Formula; Symmetry; Case; Method; Remark; Result; measured
P-3m1 Ni2In3(01-11)/P63/mmc InSe(0001) junction; -; -; r2SCAN+rVV10; this method failed a lab check: work of separation; work of interfacial separation 0.426 J m⁻²; -
Mg4ZnSe5; R3m; Li on Zn's site; r2SCAN+rVV10 with HSE06 band edges; further charges may be stable; "unpaired-spin count for q = 0 1; unpaired-spin count for q = -1 0.00"; -
C2/m NbAs2(001)/Pnnm NiSb2(101) junction; -; -; r2SCAN+rVV10; -; "work of interfacial separation 1.87 J m⁻²; closest atomic contact across the interface 2.69 Å; work function difference (NbAs2 minus NiSb2) -0.733 eV"; -
Zr3NiO; Cmcm, no. 63; -; r2SCAN; -; maximum first-shell bond length around zirconium 2.312 Å; -
ordered BaGe0.5Si1.5; Fmmm, no. 69; -; r2SCAN; -; density of states at the Fermi energy 0.51 per eV per atom; -
SrAs2; P21/m; -; r2SCAN; -; lowest optical phonon frequency at Γ (imaginary shown as negative) 69.17 cm-1; -
a-BCNH (atomic ratio B:C:N:H = 35:28:25:12, 3.049 g/cc); -; -; r2SCAN with HSE06's shift; "a learned potential made the glass; this method failed a lab check: refractive index"; index of refraction at 633 nm 2.661; -
Ba4Sr2Y3Sb3O18; P1, no. 1; -; r2SCAN; -; atomic volume 15 Å^3/atom; -
monoclinic Sm2O3; -; -; PBEsol; -; atomic volume 15 Å^3/atom; volume 14.97 Å³/atom (diffraction)
AgMgGaF6; P-31c, no. 163; V_F center; r2SCAN with HSE06 band edges; -; "0–0 transition energy for hole capture starting from charge state -1 2.70 eV; Franck–Condon relaxation energy on hole trapping by the -1 charge state 1.28 eV; classical NMP hole-capture barrier (initial charge state -1) 0.39 eV; luminescence band maximum for radiative capture of a hole by the defect with charge -1 1.41 eV"; -
Ba2Sc2O5; P4/mmm, no. 123; holes; r2SCAN + SOC; -; "maximum PF/τ at 300 K 9.1 ×10¹⁰ W/(m K² s); maximum PF/τ at 600 K 26 ×10¹⁰ W/(m K² s); maximum PF/τ at 900 K 43 ×10¹⁰ W/(m K² s)"; -
La2Cu4AgAl3; P-4m2, no. 115; -; r2SCAN; -; "number of electrons in occupied 5d states per La atom 2.3; DOS-weighted average of E − EF over occupied La 5d states -2.17 eV; number of electrons in occupied 4f states per La atom 0.1; DOS-weighted average of E − EF over occupied La 4f states -1.69 eV; number of electrons in occupied 3d states per Cu atom 9.7; DOS-weighted average of E − EF over occupied Cu 3d states -3.20 eV"; -
Mg2TaN3; C2/c, no. 15; -; r2SCAN; -; cohesive energy with SOC 5.54 eV atom⁻¹; -
La2Ni4In5; Fmmm; -; r2SCAN; -; "reflectance (λ = 450 nm) 53 %; reflectance (λ = 550 nm) 50 %; reflectance (λ = 633 nm) 53 %; reflectance (λ = 650 nm) 54 %"; -
CsTlNpF6; P312, no. 149; -; r2SCAN+U; -; magnetic moment 0.3 μB/atom; -
sphalerite-type CdSe; -; -; r2SCAN+D4; -; "polycrystalline shear modulus G 15.0 GPa; orientation-averaged Young's modulus 41.0 GPa; effective isotropic Poisson ratio 0.371; elastic stiffness constant C11 64.2 GPa; elastic stiffness constant C12 47.7 GPa; elastic stiffness constant C13 47.7 GPa"; "CdSe (F-43m): Young's modulus 53 GPa (film, on GaSb (211)B substrate, nanoindentation); CdSe (P63mc): shear modulus 15.3 GPa, Poisson's ratio 0.37"
PbS; Pnma, no. 62; -; HSE06; -; "calculated minimum direct band gap 1.75 eV; calculated Eg^SOC 1.32 eV; calculated direct gap Eg,dir with spin-orbit coupling included 1.32 eV"; "PbS (Fm-3m): band gap 0.4 eV (bulk); PbS (rocksalt, Fm-3m): smallest direct gap 0.41 eV (300 K)"
Zn7PdTa16O48; C2/m, no. 12; (110) slab; r2SCAN; -; surface energy γ 1.1 J m⁻²; -
NiTi3S6; P-31c, no. 163; -; r2SCAN; -; "magnitude of CQ(S) 6.54 MHz; position of the highest-frequency peak in the sulfur NQR spectrum 3.30 MHz"; -
Nb2Pd; P4/nmm, no. 129; on the lattice of V2Pd; PBEsol; -; calculated band-gap energy 0.0 eV; -
NaMnF4; P21/c, no. 14; -; HSE06; -; size of the largest magnetic moment inside any manganese atomic sphere 3.28 μ_B; ordered moment 3.5 μB (for Mn, 4 K, neutron powder diffraction)
MnPt3; I4/mmm, no. 139; -; r2SCAN; -; "middle principal plasma frequency normalised by the highest 1; solar absorptivity of a planar surface 33 %; luminous transmittance in daylight (10 nm film) 13 %; plasmonic quality factor −ε1/ε2 at 633 nm 0.14; reflectance R at λ = 633 nm 63 %; polarised reflectance contrast ΔR at 633 nm 2 points"; -
AgHg2InSe4; Ama2, no. 40; -; PBEsol; -; ΔHf -0.3 eV atom⁻¹; -
SrBi2O4; I41; -; r2SCAN; -; "phonon contribution to the Helmholtz free energy (T = 50 K) 44 meV atom⁻¹; phonon contribution to the Helmholtz free energy (T = 100 K) 40 meV atom⁻¹; phonon contribution to the Helmholtz free energy (T = 200 K) 22 meV atom⁻¹; phonon contribution to the Helmholtz free energy (T = 298 K) -5 meV atom⁻¹; phonon contribution to the Helmholtz free energy (T = 600 K) -128 meV atom⁻¹; phonon contribution to the Helmholtz free energy (T = 1000 K) -349 meV atom⁻¹"; -
Zn2Sn; Imm2, no. 44; -; r2SCAN; -; atomic volume 19 Å^3/atom; -
ordered InSe0.75S0.25; P63mc, no. 186; -; r2SCAN; signs depend on the cell's orientation; "second harmonic generation (SHG) coefficient d31 -4.79 pm/V; second harmonic generation (SHG) coefficient d33 -0.31 pm/V"; -
AcMnAsO6; P312, no. 149; -; r2SCAN+U; -; ΔHf -2.4 eV atom⁻¹; -
TbPdSb; P63/mmc, no. 194; -; r2SCAN; -; "CIELAB lightness L* 76; a* coordinate in CIELAB color space -2; b* value 10; C* 10"; -
TiNbNi2; P4/mmm; -; r2SCAN; -; ρλ product along the least favorable axis 20.9 ×10⁻¹⁶ Ω m²; -
LaNbO4; I41/a; electrons; r2SCAN + SOC; -; "Seebeck coefficient at 300 K and a carrier concentration of 1e+18 cm⁻³ -753 μV K⁻¹; Seebeck coefficient at 300 K and a carrier concentration of 1e+19 cm⁻³ -554 μV K⁻¹; Seebeck coefficient at 300 K and a carrier concentration of 1e+20 cm⁻³ -356 μV K⁻¹; Seebeck coefficient at 300 K and a carrier concentration of 1e+21 cm⁻³ -161 μV K⁻¹"; -
Ag2AlGaS4; P3m1; 1 + 1 superlattice; r2SCAN; -; mh* (harmonic average over directions) 0.640 m0; -
Pt6Zn5In; Immm, no. 71; -; r2SCAN; -; "platinum 5d density of states at the Fermi energy per eV per platinum atom 0.15; zinc 3d density of states at the Fermi energy per eV per zinc atom 0.008; indium 5s density of states at the Fermi energy per eV per indium atom 0.055; indium 5p density of states at the Fermi energy per eV per indium atom 0.28"; -